Computed values

Within Eliashberg theory (on r2SCAN's linear response, with PBEsol's spin-orbit correction), LaSn3 (space group Cmcm) (spin-orbit: if heavy) is found to have a Tc (isotropic Migdal–Eliashberg) of 0.4 K, a superconducting transition temperature from anisotropic Eliashberg theory in r2SCAN, including any correction for spin-orbit coupling of 0.6 K, an electron-phonon coupling constant λ of 0.45, a r2SCAN logarithmically averaged phonon energy ħω_log, with the spin-orbit coupling correction if any of 10.2 meV, a γ (r2SCAN, with SOC correction if any) of 5.25 mJ/(mol K²) and a London magnetic penetration depth of the defect-free crystal (r2SCAN plus any SOC correction) of 56 nm. In the lab, LaSn3 (Pm-3m) shows an electron–phonon coupling constant of 0.8 (by McMillan's formula, experimental value quoted from Toxen et al.) and a Sommerfeld coefficient of 11.68 mJ/(mol K²). In the lab, LaSn3 (phase not stated) shows a superconducting temperature of 6.4 K (zero pressure, approximate).
Within Eliashberg theory (on r2SCAN's linear response, with PBEsol's spin-orbit correction), WB (space group Cmcm) (spin-orbit: if heavy) is found to have a Tc (isotropic Migdal–Eliashberg) of 10.0 K, a superconducting transition temperature from anisotropic Eliashberg theory in r2SCAN, including any correction for spin-orbit coupling of 10.4 K, an electron-phonon coupling constant λ of 0.94, a r2SCAN logarithmically averaged phonon energy ħω_log, with the spin-orbit coupling correction if any of 17.4 meV, a γ (r2SCAN, with SOC correction if any) of 3.59 mJ/(mol K²) and a λL (clean limit) of 48 nm. In experiments on WB (I41/amd), the superconducting temperature is 4.3 K (by magnetic measurements) and the Sommerfeld coefficient is 2.12 mJ/(mol K²).